DFT results

Fe₂Mg₃O₇ [Cmc2₁, orthorhombic] by r2SCAN+U → mean on site force constant (Mg) 149 N/m, mean on site force constant (Fe) 366 N/m, mean on site force constant (O) 191 N/m
Pb₄CdS₅ [I4/mmm, tetragonal], lattice parameters set to CdPb₄Se₅ values by DFT-HSE06 → electron effective mass 0.28 electron masses
Al₂TiMg [P4/mmm, tetragonal] by DFT-r2SCAN → shear modulus 76.1 GPa, Young's modulus 177 GPa, Poisson ratio 0.17, density 3.12 g/cm³, hydrostatic bulk modulus 88.3 GPa, universal anisotropy index 0.19
CuRhY [Cmcm, orthorhombic] by DFT-r2SCAN → permittivity at 633 nm (ε1) 1.1, permittivity at 633 nm (ε2) 18
Al₂BaTe₄ [P4/nbm, tetragonal], Mg dopant on an Al site (Mg_Al), Wyckoff position 2d (0.75, 0.25, 0.5), growth conditions most favorable for the defect by r2SCAN+rVV10 with HSE06 band edges (remark: further charges may be stable) → formation energy with Fermi level in mid gap 0.27 eV
corundum-type Nb₂Mg₄O₉ by DFT-r2SCAN → electron Frohlich coupling 3.06, electron polaron binding 271 meV, mean longitudinal polar phonon 85 meV
AgNa₃O₂ [Ibam, orthorhombic] by DFT-r2SCAN → electron effective mass 0.69 electron masses
Cu₉Ag [P4/m, tetragonal] by DFT-r2SCAN → formation energy 0.04 eV per atom
half-Heusler NiHoSb by DFT-r2SCAN → electrons per atom (filled shells, Ho 5d) 2.3, band centre from the valence band top (filled shells, Ho 5d) -2.68 eV, electrons per atom (filled shells, Ni 3d) 8.9, band centre from the valence band top (filled shells, Ni 3d) -1.83 eV, electrons per atom (filled shells, Sb 5s) 1.5, band centre from the valence band top (filled shells, Sb 5s) -9.99 eV
tetragonal SnO by RPBE → lattice constant a 3.911 Å, lattice constant c 5.768 Å; vs experiment: a = 3.8, c = 4.84 Å
ErAsTe [Pnma, orthorhombic] by DFT-r2SCAN → electron Frohlich coupling 0.170, electron polaron binding 3.1 meV, electron polaron mass 0.18 m_e, mean longitudinal polar phonon 18 meV
Mg4ZnSe5 [I4/m] by DFT-r2SCAN (remark: doubtful) → hole mass (harmonic mean over directions) 0.597 m_e